Computed values

CsLuO2 in P6_3/mmc was studied in r2SCAN meta-GGA, where its mean atomic volume equals 17.6 Å³/atom. Within DFT (PBE), NaSr2CBr in P4mm (ε_[100] = +0.75%, uniaxial) is found to have a mean atomic volume of 30.8 Å³/atom. Ca5Cu2Cd in I4/mcm was studied in DFT (PBE), where its mean atomic volume equals 29.0 Å³/atom. antifluorite Be2C (ε_biax = -0.8% in the (001) plane) was studied in PET-OMAD-S (machine-learned potential), where its mean atomic volume equals 6.6 Å³/atom. In experiments on unstrained Be2C (Fm-3m), the volume is 6.77 Å³/atom (diffraction). Within DFT (PBEsol), KNa2Sb in Fm-3m (at 6 GPa) is found to have a mean atomic volume of 23.4 Å³/atom. Within r2SCAN+rVV10, Be2VN3 in P-3m1 is found to have a mean atomic volume of 8.0 Å³/atom. Within DFT (PBE), HfSe2 in P-3m1 is found to have a mean atomic volume of 29.0 Å³/atom. fergusonite LaNbO4 in C2/c was studied in r2SCAN meta-GGA, where its mean atomic volume equals 14.0 Å³/atom. Experimentally, LaNbO4 (C2/c) has a volume of 13.85 Å³/atom (diffraction). CsLaS2 in R-3m was studied in r2SCAN meta-GGA, where its mean atomic volume equals 32.9 Å³/atom. NaLiTe2 in Pmma was studied in r2SCAN+rVV10, where its mean atomic volume equals 28.8 Å³/atom. Within r2SCAN meta-GGA, LiLaAgZn in F-43m is found to have a mean atomic volume of 22.7 Å³/atom. VWCN in P3m1 was studied in MACE-MPA-0 (machine-learned potential), where its mean atomic volume equals 9.6 Å³/atom. layered LiTiO2 was studied in r2SCAN meta-GGA, where its mean atomic volume equals 9.1 Å³/atom. Within DFT (PBEsol), hcp Cd (at 4 GPa) is found to have a mean atomic volume of 19.7 Å³/atom. In experiments on Cd (P63/mmc) at ambient pressure, the volume is 21.59 Å³/atom (diffraction). Within r2SCAN meta-GGA, GdRhIrSi2 in P4/nmm is found to have a mean atomic volume of 16.5 Å³/atom. T2-MgAl2C2 (ε_[11-20] = -1%, uniaxial) was studied in PET-OMat-S (machine-learned potential), where its mean atomic volume equals 11.5 Å³/atom. As measured, unstrained MgAl2C2 (P-3m1) has a volume of 11.49 Å³/atom (298 K, diffraction).